## CaF2 (Fm-3m), interstitial H
DFT-r2SCAN results
transition level above valence band (+1/-1): 4.86 eV

## Sc5ZrIn6 (Immm)
DFT-r2SCAN results
shear modulus: 45.9 GPa
Young's modulus: 115 GPa
Poisson ratio: 0.25
density: 6.26 g/cm³
hydrostatic bulk modulus: 76.1 GPa
universal anisotropy index: 0.55

## S₄SmTbTl₂ (P2/m)
r²SCAN+rVV10 results
volume: 26.4 Å³ per atom

## HgLiTe₂Tl (C2/m)
r²SCAN+rVV10 results
field gradient Vzz (Li): 0.068 ×10²¹ V/m²
field gradient's asymmetry (Li): 0.49
quadrupole coupling size (Li): 0.066 MHz
highest NQR line (Li): 0.034 MHz
field gradient Vzz (Tl): 16.9 ×10²¹ V/m²

## Ca₃N₂ (C2/m), temperature: 300
Boltzmann equation in PET-MAD, on a structure that the potential relaxed and DFT didn't results
mean lattice thermal conductivity at 300 K by the Boltzmann equation in a learned potential: 3.06 W/(m K)
lattice thermal conductivity in its best direction at 300 K by the Boltzmann equation in a learned potential: 3.64 W/(m K)
lattice thermal conductivity in its worst direction at 300 K by the Boltzmann equation in a learned potential: 2.44 W/(m K)
ratio of the best direction's lattice thermal conductivity to the worst's at 300 K by the Boltzmann equation in a learned potential: 1.49
mean lattice thermal conductivity with one isotope of each element at 300 K by the Boltzmann equation in a learned potential: 3.07 W/(m K)
mean width of the phonons, as a share of their frequency, at 300 K by the Boltzmann equation in a learned potential: 4.31 %

## ordered Hf₀.₅Zr₀.₅O₂ (Pc), complex formed by La on the Zr site and Al on the Zr site, ordered alloy structure
DFT-HSE06 results
remark: the host may rearrange around Al_Zr–La_Zr(0); shallow levels aren't counted
highest stable charge: 0 e

## zircon-type O₄PY (110) surface, terminated by 2 O, with YP beneath, from the bulk band edges
DFT-r2SCAN results
surface ionization energy: 8.13 eV

## CuGd₂Ir₂ (Immm), 193Ir Mössbauer spectrum
DFT-r2SCAN results
isomer shift against Ir metal (Ir): 1.73 mm/s

## GeInPt₄Sc₂ (Amm2)
DFT-r2SCAN results
permittivity at 633 nm (ε1): 1.0
permittivity at 633 nm (ε2): 18

## BCuO₂ (I4̄2d)
DFT-HSE06 results
theoretical least direct gap: 3.10 eV
theoretical band gap with spin-orbit coupling: 2.86 eV

## NiCu6Al (P4/mmm), Au substituting for Cu (next to 2 Al, 8 Cu and 2 Ni), 1 in 24
WC results
remark: doubtful: it includes the strain energy of another functional's geometry
substitution energy: 0.09 eV

## FeCo2B, (010) film, about 10 Å thick, with Pd for the outermost Co
HSEsol results
density of states within about 0.2 eV of the Fermi level: 0.156 states/eV per atom
spin polarisation near the Fermi level: 45.13 %
largest spin moment on one atom: 3.159 μB

## CNaNpO₅ (Pmn2₁)
r²SCAN and HSE06 results
elastic constant (C11): 199 GPa
elastic constant (C12): 55.5 GPa
elastic constant (C13): 8.5 GPa
elastic constant (C22): 130 GPa
elastic constant (C23): 20.4 GPa
elastic constant (C33): 27.2 GPa

## CuAlI2Br2 (C2)
r²SCAN+rVV10 results
mean Bader basin volume (Cu): 16.3 Å³
mean Bader basin volume (Al): 6.1 Å³
mean Bader basin volume (I): 46.8 Å³
mean Bader basin volume (Br): 38.2 Å³

## AlF₄K (P4/mbm)
DFT-r2SCAN results
field gradient Vzz (K): 0.46 ×10²¹ V/m²
field gradient's asymmetry (K): 0.14
quadrupole coupling size (K): 0.670 MHz
highest NQR line (K): 0.336 MHz
field gradient Vzz (Al): -2.31 ×10²¹ V/m²
field gradient's asymmetry (Al): 0.00

## Bi₃Cs₃S₅Se (Cm)
DFT-PBEsol results
volume: 30.2 Å³ per atom

## RaHfAs2 (R-3m)
r²SCAN+rVV10 results
field gradient Vzz (As): -0.67 ×10²¹ V/m²
field gradient's asymmetry (As): 0.00
quadrupole coupling size (As): 5.07 MHz
highest NQR line (As): 2.54 MHz

## F₆LiV (C2/m)
DFT-r2SCAN results
lattice constant a: 8.960 Å
lattice constant b: 5.349 Å
lattice constant c: 5.158 Å

## chalcopyrite BeN₂Si
DFT-r2SCAN results
rms displacement along one axis at 0 K (Be): 0.057 Å
rms displacement along one axis at 0 K (Si): 0.037 Å
rms displacement along one axis at 0 K (N): 0.045 Å

## LiH3O2 (C2/m)
HSE06+D3 results
lattice constant a: 7.269 Å
lattice constant b: 8.192 Å
lattice constant c: 3.114 Å
lab value: a = 7.37, b = 8.26, c = 3.19 Å (diffraction, on the paper's own axes)

## Ba₃NiO₉Ta₂ (P3̄m1)
r²SCAN+U results
bulk modulus: 154 GPa

## SSe₂ (C2)
r²SCAN+rVV10 results
elastic constant (C11): 22.2 GPa
elastic constant (C12): 6.9 GPa
elastic constant (C13): 18.7 GPa
elastic constant (C22): 19.2 GPa
elastic constant (C23): 18.4 GPa
elastic constant (C33): 96.7 GPa

## Ba3W2O9 (R-3c), W vacancy
DFT-HSE06 results
remark: further charges may be stable
transition level above valence band (-2/-4): 3.41 eV
transition level below conduction band (-2/-4): 1.60 eV
transition level above valence band (-4/-6): 3.64 eV
transition level below conduction band (-4/-6): 1.37 eV

## Cl₅FeMnTl (P1̄)
r²SCAN+U+rVV10 shifted to the HSE06 gap results
refractive index at 589 nm (nearly perpendicular to the ab plane): 1.94
refractive index at 589 nm (at 6° from b): 1.94
refractive index at 589 nm (at 14° from a): 1.95

## Au₄InPdSr (I4̄m2)
DFT-r2SCAN results
states at the Fermi level per eV per atom of its element (Sr 4d): 0.50
states at the Fermi level per eV per atom of its element (Pd 4d): 0.60
states at the Fermi level per eV per atom of its element (Au 5d): 0.091
states at the Fermi level per eV per atom of its element (In 5s): 0.080
states at the Fermi level per eV per atom of its element (In 5p): 0.50

## C₁₂H₂₂N₆O₁₀ (P1̄)
r²SCAN with spin–orbit coupling results
valence spin splitting: 0.00 meV
valence spin splitting coefficient α: 0.00 eV Å
conduction spin splitting: 0.00 meV
conduction spin splitting coefficient α: 0.00 eV Å

## AlBF4 (I-42m), on the lattice of GaBF4
HSE06+BSE results
binding energy of the lowest direct exciton: 1.068 eV
energy of the lowest bright exciton: 3.940 eV
refractive index at 589 nm with excitons: 1.855

## CsF₆Pt (R3̄m)
DFT-r2SCAN results
energy of formation: -1.94 eV per atom

## Y2CuGa3 (P3m1)
DFT-r2SCAN results
plasma frequency: 2.50 eV
rms Fermi velocity: 4.95 ×10⁵ m/s
resistivity times mean free path: 42.3 ×10⁻¹⁶ Ω m²
lowest plasma frequency: 1.39 eV
highest plasma frequency: 2.90 eV
resistivity times mean free path along best axis: 32.4 ×10⁻¹⁶ Ω m²

## B₁₂I₁₂Na₂ (P1̄), missing I atom, 2i site at (0.33, 0.49, 0.24)
r²SCAN+rVV10 with HSE06 band edges results
unpaired electrons (charge +1): 0.00
unpaired electrons (charge 0): 1
unpaired electrons (charge -1): 0.00

## AlMn₂Ta (Fm3̄m)
DFT-r2SCAN results
theoretical band gap with spin-orbit coupling: 0.00 eV

## ClF₆O₂Sb (P2/c)
r²SCAN+rVV10 results
shear modulus: 11.5 GPa
Young's modulus: 29.1 GPa
Poisson ratio: 0.26
density: 3.62 g/cm³
hydrostatic bulk modulus: 18.5 GPa
universal anisotropy index: 1.0